First-principles data

DFT (PBE) gives ruthenium palladium silicide (RuPdSi2) (P4/mmm) an E_form of -0.39 eV/atom. DFT (r2SCAN) predicts that potassium strontium iridium germanide (KSrIr4Ge4) (P4/mmm) (NM calculation) has an E_form of -0.55 eV/atom. DFT (PBE) gives LiMg2BC2 (P42/mnm) an E_form of -0.05 eV/atom. rev-vdW-DF2 predicts that calcium tin antimonide (CaSn2Sb2) (P-3m1) (remark: doubtful: it includes the strain energy of another functional's geometry) has an E_form of -0.25 eV/atom. Experimentally, TlF (Pbcm) has a formation enthalpy of -325 kJ/mol (298 K). r2SCAN+rVV10 predicts that TlF (P-421m) has an E_form of -1.89 eV/atom. DFT (r2SCAN) gives strontium zinc fluoride (SrZn2F6) (P-31m) an E_form of -3.13 eV/atom. vdW-DF predicts that tungsten ruthenium nitride (WRuN) (P4/nmm) (remark: doubtful: it includes the strain energy of another functional's geometry) has an E_form of -0.13 eV/atom. DFT (PBE) predicts that SmPt2O4 (I41/a) has an E_form of -1.57 eV/atom. DFT (PBE) gives SrCr2As2 (I4/mmm) an E_form of -0.50 eV/atom. DFT (r2SCAN) predicts that thallium lanthanum oxide (TlLaO2) (Fd-3m) has an E_form of -2.42 eV/atom. Measurements on Sr2MgSi2O7 (P-421m) find a formation enthalpy of -921.74 kcal/mol (298 K). hybrid DFT (HSE06) gives melilite-type Sr2MgSi2O7 an E_form of -3.10 eV/atom. DFT (r2SCAN) predicts that beta-BBO (BaB2O4) has an E_form of -2.89 eV/atom. DFT (PBE) predicts that K4Pd2Sn9 intermetallic (I4mm) has an E_form of -0.29 eV/atom. In experiments on HfSiO4 (I41/amd), the formation enthalpy is -2050 kJ/mol (powder, 298 K, drop solution calorimetry). DFT (PBE) predicts that HfSiO4 (I-4m2) has an E_form of -2.93 eV/atom. DFT (r2SCAN) predicts that ordered LiMg0.8Hg0.2 (P2/m) has an E_form of -0.14 eV/atom. DFT (r2SCAN) gives alpha-ThNi2P2 an E_form of -1.12 eV/atom. Experimentally, SrO (Fm-3m) has a formation enthalpy of -592 kJ/mol (298 K, Kubaschewski thermochemical tables). DFT (PBE) gives rock-salt SrO (Fm-3m) an E_form of -2.71 eV/atom. DFT (PBEsol) gives ordered RaSr0.5Ca0.5 (P4/mmm) an E_form of 0.06 eV/atom. DFT (r2SCAN) predicts that thorium rhodium tin antimonide (Th3Rh2SnSb2) (P3m1) has an E_form of -1.06 eV/atom. r2SCAN+rVV10 predicts that TaNb4Te3S (Cm) has an E_form of -0.53 eV/atom. DFT (r2SCAN) gives TaMoN (R3m) an E_form of -0.56 eV/atom. r2SCAN+rVV10 predicts that CsMn4As3 (P-3m1) has an E_form of -0.47 eV/atom. r2SCAN+rVV10 gives CuTe2Cl (P21/c) an E_form of -0.37 eV/atom. r2SCAN+rVV10 gives calcium lead telluride (CaPbTe2) (P4/mmm) an E_form of -1.20 eV/atom. DFT (PBEsol) gives Ag3Au intermetallic (Fm-3m) an E_form of -0.01 eV/atom. r2SCAN+rVV10 gives AcCBr (C2/m) an E_form of -1.25 eV/atom. DFT (r2SCAN) gives magnesium aluminum silicide (MgAlSi) (Cmcm) an E_form of 0.05 eV/atom. DFT (r2SCAN) gives actinium platinum arsenide (Ac2PtAs) (R-3m) an E_form of -1.42 eV/atom. DFT (r2SCAN) gives Sr3Au8Sn3 intermetallic (Immm) an E_form of -0.54 eV/atom. r2SCAN+rVV10 gives RbTaO2Cl2 (P4/mmm) an E_form of -2.52 eV/atom. DFT (r2SCAN) gives NaAg2CuF6 (Fm-3m) an E_form of -1.75 eV/atom. DFT (PBE) predicts that lutetium nickel phosphide (LuNiP) (Pnma) has an E_form of -1.13 eV/atom.